r²SCAN predicts that intermetallic CrFe2 [P-3m1, no. 164] has an orbital-resolved DOS at EF for Cr 3d (eV⁻¹ per Cr atom) of 1.29 and an orbital-resolved DOS at EF for Fe 3d (eV⁻¹ per Fe atom) of 0.45.

HSE06 predicts that C incorporated on the Al site in amorphous O0.6La0.2Al0.2 (mean over sites) (remark: this method failed its lab check; a learned potential made the glass) has a transition level ε(+/0) measured from the VBM of 4.58 eV, a transition level ε(+/0) measured down from the CBM of 0.69 eV, a transition level ε(0/−) measured from the VBM of 3.28 eV, a transition level ε(0/−) measured down from the CBM of 1.98 eV, a transition level ε(+/−) measured from the VBM of 3.93 eV and a transition level ε(+/−) measured down from the CBM of 1.33 eV.

When TeO3 (R-3c) is measured, the density is 5.07 g/cm³. r2SCAN+U gives TeO3 [R-3c] (no spin) a mass density of 6.32 g/cc.

PBEsol gives cupric molybdate-III [P-1, no. 2] (-4.5% biaxial strain in the (010) plane, other dimensions held) (remark: not the ground state; doubtful) a min. optical phonon freq. at Γ (imag. as negative) of 120.1 cm-1.

r²SCAN predicts that intermetallic Fe6GaAl [P4/mmm, no. 123] has an interband ε2 at 0.5 eV of 33, an interband ε2 at 0.75 eV of 52, an interband ε2 at 1 eV of 53, an interband ε2 at 1.25 eV of 47, an interband ε2 at 1.5 eV of 45 and an interband ε2 at 2 eV of 25.

r²SCAN gives Li2Cs2SiO4 [P-1, no. 2] an average vibrational frequency of the cesium atoms of 72 cm-1, an average vibrational frequency of the lithium atoms of 429 cm-1, an average vibrational frequency of the silicon atoms of 566 cm-1 and an average vibrational frequency of the oxygen atoms of 425 cm-1.

PET-MAD-S 1.6 (machine-learned potential) predicts that vanadium gallium carbide (V2GaC) [R-3m, no. 166] has a Voigt–Reuss–Hill shear modulus of 103.4 GPa, a Hill Young's modulus EH of 252.1 GPa, an elastic tensor component C11 of 280.9 GPa, an elastic tensor component C12 of 47.74 GPa, an elastic tensor component C13 of 102.6 GPa and an elastic tensor component C33 of 283.2 GPa.

r²SCAN predicts that Ti2ON [P4/mmm, no. 123] (remark: has imaginary modes) has a largest imaginary phonon frequency of -169 cm-1 and an upper limit of the phonon spectrum of 566 cm-1.

r2SCAN+rVV10 predicts that P21/m HfS3(001) on I41/amd LuVO4(110) has a work of separation W_sep of 0.25 J/m², a shortest interatomic distance across the interface of 2.91 Å and a dipole potential step across the interface of -0.28 eV.

r2SCAN+D3(BJ) predicts that C12H8Br2AgN4 [P-1, no. 2] has a mass density of 2.378 g/cc, an average nearest-neighbor distance ⟨dNN⟩ of 1.288 Å, a length of lattice vector a of 7.114 Å, a length of lattice vector b of 7.183 Å, a c-axis length of 8.047 Å and an avg. NN distance at the Ag site (2 neighbors) of 2.194 Å.

PBEsol gives CMn2 [P-3m1, no. 164] an elastic tensor component C12 of 125.9 GPa, an elastic tensor component C13 of 122.5 GPa, an elastic tensor component C33 of 315.1 GPa, an elastic tensor component C44 of 70.04 GPa, a maximum atom-resolved spin moment of 1.742 μB and a Poisson's ratio (Voigt–Reuss–Hill average) of 0.300.

r²SCAN predicts that Hf3NiIr2Ga2Al [Amm2] has a real relative permittivity (n² − k²) at 633 nm of 5.7 and an absorptive part ε2 of the complex permittivity for 633 nm light of 24.

HSE06+SOC predicts that holes in beta-Na2S2 [P63/mmc] has a S at carrier concentration 1e+18 cm⁻³ and T = 300 K of 652 uV/K, a S at carrier concentration 1e+19 cm⁻³ and T = 300 K of 455 uV/K, a S at carrier concentration 1e+20 cm⁻³ and T = 300 K of 270 uV/K and a S at carrier concentration 1e+21 cm⁻³ and T = 300 K of 120 uV/K.

r2SCAN with HSE06 band edges gives antisite Mg on the Ti sublattice in ordered inverse spinel dimagnesium titanate (remark: further charges may be stable) a ZPL position for electron capture by a center of charge -1 of 3.07 eV, a relaxation energy for electron capture in charge state -1 of 1.11 eV, a mean phonon energy ħω for electron capture at q = -1 of 62 meV, a lower-bound estimate of the Huang–Rhys parameter S for electron trapping in charge state -1 of 17.9, a classical activation energy for non-radiative electron capture by a centre of charge -1 of 0.87 eV and a PL band maximum ħω_max for radiative capture of a CBM electron in charge state -1 of 1.96 eV.

r2SCAN+rVV10 predicts that an amorphous solid of 5.0% Ga, 25.0% Ge, 70.0% Se by atoms (remark: a learned potential made the glass; this method failed its lab check; its conductivities tend to be low) has a diffuson thermal conductivity (Allen-Feldman) at 300 K of 0.150 W m⁻¹ K⁻¹ and a Dth at 300 K of 0.118 mm²/s.

r²SCAN predicts that intermetallic Ag8Au [I4/mmm, no. 139] has a second-order elastic constant C11 of 161 GPa, a second-order elastic constant C12 of 69.4 GPa, a second-order elastic constant C13 of 97.7 GPa, a second-order elastic constant C33 of 131 GPa, a second-order elastic constant C44 of 43.8 GPa and a second-order elastic constant C66 of 15.9 GPa.

r2SCAN+U gives ZnNiTiO4 [P4122] a convex hull distance ΔE_hull of 0.0 meV/atom and a mass density of 5.28 g/cc.

r2SCAN+U+rVV10 shifted to the HSE06 gap predicts that NaTl2MnCl6 [I4/m] has a calculated absorption onset energy minus bandgap of 0.10 eV, a lowest photon energy with direct absorption coefficient α_dir ≥ 10 μm⁻¹ of 2.84 eV, an α_direct at λ = 589 nm of 2.5 per μm and a η_max of an ideal 0.5 μm thick solar cell (direct transitions only) of 25.1 %.

r²SCAN gives a (116)-oriented ZnBeGe2As4 surface [I-4, no. 82] an E_surf of 0.87 J/m².

r²SCAN gives Ba2RbIO6 [R-3, no. 148] a density of states effective mass for electrons of 0.60 m0, an effective conduction band density of states (300 K) of 1.2e+19 cm^-3, an energy separation to the next conduction band of 2.30 eV, a hole effective mass of 2.9 m0, a hole DOS effective mass of 5.7 m0 and a hole effective density of states (Nv) at 300 K of 3.4e+20 cm^-3.

PBEsol gives CrMnCoSi [F-43m] (remark: doubtful) an elastic Debye temperature θD of 564.9 K.

r²SCAN predicts that Ca2Pt3CuSb4 [P-4m2] has a free-carrier plasma energy without interband screening of 4.12 eV, a minimum unscreened plasma energy over polarizations of 3.52 eV, a lowest plasmon energy ħω_pl of 14.23 eV, a plasmonic quality factor −ε1/ε2 at 633 nm of 0.26, a total solar absorptance of an opaque surface of 44 % and a visible light transmittance of a 10 nm film of 46 %.

In the lab, Cu2GeSe3 (Cc) shows a volume of 21.48 Å³/atom (293 K, diffraction). PET-OMat-S (machine-learned potential) gives copper germanium selenide [Fdd2, no. 43] a volume per atom of 22.3 Å3/atom.

HSE06 predicts that Ba2NiH4 [C2/c] has a calculated bandgap energy of 1.31 eV.

r²SCAN gives Rb2CsSiF7 [P4/mbm, no. 127] an average Cs Bader charge of 0.93 e, an average Rb Bader charge of 0.92 e, an average Si Bader charge of 3.41 e and an average F Bader charge of -0.88 e.

r2SCAN+U predicts that rubidium cobalt fluoride (Rb2Co3F8) [C2/m, no. 12] has a convex hull distance ΔE_hull of 59 meV/atom and a mass density of 3.88 g/cc.

r2SCAN+U gives radium yttrium molybdenum oxide (Ra2YMoO6) [Immm, no. 71] a magnitude of the Mo spin magnetic moment with spin-orbit coupling of 0.54 μB.

r2SCAN shifted to the HSE06 gap gives ZnPbBP2O9 [P-1, no. 2] a refractive index n (λ → ∞) of 1.77, an ε_inf of 3.14, a n at 589 nm of 1.82, a Δn (long-wavelength limit) of 0.067, an optical anisotropy Δn (589 nm) of 0.113 and a lowest photon energy with direct absorption coefficient α_dir ≥ 1 μm⁻¹ of 2.70 eV.

r2SCAN+D4 predicts that copper monoxide [P42/mmc, no. 131] (on the lattice of AgO) has a DOS within ~0.2 eV of EF of 0.622 states/eV per atom and a mean magnitude of the group velocity on the Fermi surface of 2.716 10⁵ m/s.

r2SCAN+rVV10 with HSE06 band edges gives the orthorhombic Sc2Se3(001)/cubic Si(110) interface a VBO (Sc2Se3 relative to Si) of -0.716 eV and a CBO (Sc2Se3 relative to Si) of -0.583 eV.

r2SCAN+U shifted to the HSE06 gap predicts that YbFeP2O8 [C2/m, no. 12] has a lowest photon energy with direct absorption coefficient α_dir ≥ 1 μm⁻¹ of 3.81 eV, a calculated absorption onset energy minus bandgap of 0.12 eV, a lowest photon energy with direct absorption coefficient α_dir ≥ 10 μm⁻¹ of 4.07 eV, an α_direct at λ = 589 nm of 0.00 per μm and a η_max of an ideal 0.5 μm thick solar cell (direct transitions only) of 0.3 %.

r²SCAN predicts that potassium plutonium oxide (KPuO2) [P63/mmc, no. 194] has an average electron effective mass of 8.00 m0.